At the PET-MAD-S 1.6+D3(BJ) (machine-learned potential) level, wurtzite InN (P6<sub>3</sub>mc) shows a volume of 15 A^3/atom. Measurements on it find a volume of 15.39 Å³/atom (diffraction).

At the r2SCAN0 level, Rb<sub>2</sub>TlScF<sub>6</sub> (F-43m) shows a magnetic moment of 0.0 μB/atom.

At the r2SCAN level, Na<sub>3</sub>Ir(NO<sub>2</sub>)<sub>6</sub> (R-3m) shows a maximum zone-center phonon frequency without the nonanalytic correction of 1492 cm-1, a wavenumber of the most intense infrared absorption band of 1460 cm-1, a fraction of the total IR intensity in the strongest line of 42 %, an integrated molar absorption coefficient of the strongest IR line of 3543 km/mol per formula unit and a summed intensity of all IR-active modes per unit volume of 31.59 km/mol per Å³.

According to r2SCAN, TaO(PO<sub>4</sub>) (Pnma) has a theoretical Kane energy E<sub>P</sub> of the lowest direct interband transition of 0.00 eV.

At the r2SCAN+rVV10 level, HgCd2Br4Cl2 (R-3m) shows a magnetic moment of 0.0 μB/atom.

According to PBEsol, antifluorite K<sub>2</sub>Se has a Poisson's ratio (Voigt–Reuss–Hill average) of 0.285, a speed of sound (longitudinal, polycrystalline) of 3.519 km s⁻¹, a polycrystalline shear wave velocity of 1.929 km s⁻¹ and a Debye temperature from elastic wave velocities of 192.4 K.

According to r2SCAN, SrCdAsH (P3m1) has a volume of 21 A^3/atom.

At the rVV10 level, a sheet of TiSTe (P3m1) (2 layers) shows an energy of cleavage of 0.4 J/m2.

At the r2SCAN+rVV10 level, ZrSF<sub>2</sub> (C2/m) shows a theoretical band gap E<sub>g</sub> of 2.5 eV.

According to r2SCAN+U, V2F5 (C2/c) has a conduction band edge spin splitting of 1.56 eV.

At the r2SCAN level, ordered CsAuTe<sub>0.5</sub>S<sub>0.5</sub> (Pmm2) shows a calculated density of 5.89 g/cm3, a decomposition energy ΔE<sub>d</sub> (compound minus competing phases) of 18 meV/atom and an energy of cohesion of 3.09 eV per atom.

According to PBE+D3(BJ), Li2CuF4 (P21/c) has a hole eff. mass (directional harmonic avg.) of 5.491 m0 and a largest local spin magnetic moment μ<sub>spin</sub> of 0.659 Bohr magnetons.

According to PET-OMAD-S (machine-learned potential), F<sub>2</sub>Pb (Fm-3m) (remark: without LO-TO splitting) has a highest phonon wavenumber at q = 0 (without LO–TO splitting) of 239 cm-1. In the lab, it shows a highest zone-centre phonon of 257 cm⁻¹ (300 K, Raman scattering).

According to r2SCAN+rVV10, ordered GeTe<sub>0.5</sub>Se<sub>0.5</sub> (P6<sub>3</sub>mc) has a volume of 26 A^3/atom.

According to HSE06, Mg<sub>2</sub>ScTaO<sub>6</sub> (R32) has a theoretical direct gap E<sub>g</sub>^dir of 5.32 eV.

According to LDA, PtSiCSn (P3m1) (at 3 GPa) has a density of states within about 0.2 eV of the Fermi energy of 0.373 states/eV per atom.

According to PBEsol, Si<sub>2</sub>P<sub>2</sub>O (Cmc2<sub>1</sub>) has a lowest zone-center optical phonon frequency (negative if imaginary) of 95.27 cm-1, a mean electronic dielectric constant ε<sub>∞</sub> of 7.970, a mean phonon thermal conductivity κ<sub>ph</sub> at a temperature of 300 K of 23.83 W/m·K, a κ<sub>l</sub>,avg (300 K, no isotope scattering) of 23.99 W/m·K and a long-wavelength index of refraction (isotropic average) of 2.823.

According to r2SCAN, Be (P6<sub>3</sub>/mmc) (at 10 GPa) (remark: doubtful) has a phonon-induced electrical resistivity parallel to the basal plane at 300 K of 2.299 μΩ cm. Measurements on Be (P63/mmc) at ambient pressure find a resistivity of 3.21 μΩ cm (in the basal plane, 293 K, critical evaluation of published data).

At the PBEsol level, hexagonal La<sub>2</sub>O<sub>3</sub> (P-3m1) (-2.4% uniaxial strain along [0001]) shows an electron band mass of 1.19 m0.

At the PBE+D3(BJ) level, a free-standing 2D crystal of ordered In<sub>0.5</sub>Ga<sub>0.5</sub>Se<sub>0.5</sub>Te<sub>0.5</sub> (P3m1) (3 layers) shows an energy of cleavage of 0.4 J/m2.

At the revPBE level, Ti<sub>2</sub>AlN (P6<sub>3</sub>/mmc) (+1.2% biaxial strain in the (0001) plane) shows a theoretical band gap E<sub>g</sub> of 0.0 eV. In the lab, unstrained Ti2AlN (MAX phase, P63/mmc) shows a band gap of 0 eV (a metal, no gap).

At the PBEsol, at 300 K with vibrations level, BaAu<sub>4</sub>Sn<sub>12</sub> (Im-3) shows a mean atomic volume at T = 300 K from the PBEsol functional with lattice vibrations of 26.28 A^3/atom.

At the PBE level, CaPb<sub>3</sub>Se<sub>4</sub> (Pm-3m) shows a speed of sound (longitudinal, polycrystalline) of 3.470 km s⁻¹, a polycrystalline shear wave velocity of 1.977 km s⁻¹ and a Debye temperature from elastic wave velocities of 212.5 K.

At the r2SCAN+rVV10 level, RbZn<sub>2</sub>Bi<sub>2</sub> (I4/mmm) shows a minimum principal-axis plasma energy ħω_p,min of 0.68 eV, a solar absorptance of a flat surface of 55 %, a Q<sub>LSP</sub> (−ε′/ε″) at 1550 nm of 3.16, a reflectance R at λ = 1550 nm of 74 % and a difference in reflectivity between polarization directions at a wavelength of 1550 nm of 60 points.

According to r2SCAN, Li<sub>2</sub>MgBr<sub>4</sub> (Pc) has a static ε<sub>r</sub> of 4.

At the PBEsol level, Ru2TaGe (Fm-3m) shows a volume of 14 A^3/atom.

According to GFN1-xTB (tight binding), a neutral sulfur vacancy defect (next to 2 Nb and 1 W) in a sheet of NbW<sub>2</sub>S<sub>6</sub> (27-atom cell) has a density of states within about 0.4 eV of the Fermi energy of 0.446 states/eV per atom.

At the r2SCAN level, CeTa<sub>3</sub>O<sub>9</sub> (Ima2) shows a volume of 14 A^3/atom. Experimentally, CeTa3O9 (C2/m) has a volume of 12.00 Å³/atom (diffraction).

At the r2SCAN level, TaRu (P4/mmm) shows a calculated density of 14.89 g/cm3, a decomposition energy ΔE<sub>d</sub> (compound minus competing phases) of 76 meV/atom, an energy of cohesion of 7.48 eV per atom and a DOS at the Fermi level of 0.92 per eV per atom. Experimentally, it has a density of 14.83 g/cm³ (L1_0).

According to PET-MAD-S 1.6 (machine-learned potential), AuCuSn<sub>2</sub> (P-3m1) has a lowest zone-center optical phonon frequency (negative if imaginary) of 70.06 cm-1.

At the r2SCAN level, KSrTaO<sub>4</sub> (I4mm) shows a magnetic moment of 0.0 μB/atom.

At the r2SCAN level, Pb<sub>2</sub>SnBr<sub>6</sub> (C2/m) shows an ε<sub>∞</sub> of 5.48.